DFT results

MnP-type vanadium monosulfide (-1.6% uniaxial strain along [100]) was studied in PBEsol, where its atomic volume equals 13.0 Å³ per atom. Experiment gives unstrained VS (Pnma) a volume of 14.11 Å³/atom (diffraction). Within r2SCAN, Cu6 Ga4 La1 (P-6m2, no. 187) is found to have an average Bader volume of La of 21.4 Å³, an average Bader volume of Cu of 14.1 Å³ and an average Bader volume of Ga of 15.4 Å³. Within r2SCAN, Ge4 Pb3 Sn1 Te8 (R3m, no. 160) is found to have an electronic contribution to the dielectric constant of 31.94. Within r2SCAN+rVV10 shifted to the HSE06 gap, Cs2PaSe3 (C2/m) is found to have a calculated absorption onset energy minus bandgap of 0.43 eV, a lowest photon energy with direct absorption coefficient α_dir ≥ 10 μm⁻¹ of 4.36 eV, a direct optical absorption coefficient α at λ = 589 nm of 0.00 per μm and a theoretical maximum power conversion efficiency of a 0.5 μm thick solar cell from direct absorption of 4.0 %.